| Crystal | Symmetry | Theory | Remark | Estimated energy of the first Ce³⁺ 4f–5d absorption band [eV] |
|---|---|---|---|---|
| CaLaAlSiN4 | I-4 | PBEsol ΔSCF, scaled to measurement | - | 2.55 |
| Cs3Sr2Cl7 | I4/mmm | r2SCAN+U ΔSCF, scaled to measurement | in a strongly distorted host | 3.66 |
| Li4CaMg2Ge2N6 | P-1 | PBEsol ΔSCF, scaled to measurement | - | 2.15 |
| LaGdO3 | P3m1 | PBEsol ΔSCF, scaled to measurement | - | 3.04 |
| Y2AlSiO5N | C2 | r2SCAN+U ΔSCF, scaled to measurement | - | 3.48 |
| Sr2OI2 | Ibam | r2SCAN+U ΔSCF, scaled to measurement | - | 2.96 |
| LaAlBr6 | Pnna | r2SCAN+U ΔSCF, scaled to measurement | - | 3.51 |